First-principles data

[isotropic Eliashberg theory in r²SCAN] CuPH (P4/nmm, #129): r2SCAN superconducting transition temperature from isotropic Eliashberg theory = 0.1 K
[r²SCAN+rVV10] potassium hexachlorohafnate (K2HfCl6) (I4/m, #87): net spin moment = 0.00 μB/atom
[HSE06] LiHCl2 (Pmn21): net spin moment = 0.00 μB/atom
[CHGNet 0.3.0 (machine-learned potential)] AuGa2 (Fm-3m, #225), -2.4% axial strain in the [001] direction: lowest zone-center optical phonon frequency (negative if imaginary) = 37.79 cm-1
[r2SCAN] Na2Mg(PO4)F (Pbcn, #60) (remark: without LO-TO splitting): highest optical phonon frequency at Γ = 1168 cm-1
[r2SCAN] Mg3VPt4 (I4/mmm, #139), wavelength: 633, thickness: 10: lowest principal plasma energy = 4.84 eV, optical reflectance for 633 nm light = 63 %, −Re(ε)/Im(ε) at a wavelength of 633 nm = 0.47, lightness L* = 83, a* = -1, colour coordinate b* = 6
[PBEsol] LaAg3B2 (P6/mmm, #191): incompressibility = 129 GPa
[r2SCAN] Li5AlB4 (R-3m, #166): ΔE_f = -0.13 eV atom⁻¹
[r²SCAN+rVV10] strontium gallium tantalate (Sr2GaTaO6) (C2/m, #12): computed bandgap energy = 4.61 eV
[r2SCAN] stillwellite-type strontium borophosphate: volume = 11.6 Å³ per atom [experiment: volume = 11.54 Å³/atom (diffraction)]
[r2SCAN] ThAuSn (P3m1): volume = 26.0 Å³ per atom
[HSE06] Hf3SnO8 (P2, #3): volume = 12.2 Å³ per atom
[r2SCAN] CaNi2Al5 (Immm, #71): mass per unit volume = 3.65 g/cc, energy above the convex hull of competing phases = 25 meV atom⁻¹, cohesive energy per atom = 4.18 eV atom⁻¹, total DOS at the Fermi energy = 0.33 per eV per atom
[PBE] ThRu (Pm-3m), (210) surface: surface energy = 0.98 J/m²
[PBEsol+DMFT at 600 K with a fixed double counting, paramagnetic] LaCr12B6 (R-3m, #166), double counting: fixed, kelvin: 600: DMFT-calculated electronic gap of the paramagnet = 0.0 eV, DMFT mass renormalization = 1.3, γ per formula unit (DMFT) = 42.6 mJ/(mol K²), largest long-time local moment (z component, paramagnetic DMFT) = 0.4 μB, largest unscreened (instantaneous) local moment along one axis within DMFT = 2.00 μB
[r²SCAN+rVV10] lead fluoride (PbF2) (P63/mmc, #194): volume = 14.6 Å³ per atom [experiment: PbF2 (Fm-3m): volume = 18.02 Å³/atom (diffraction)]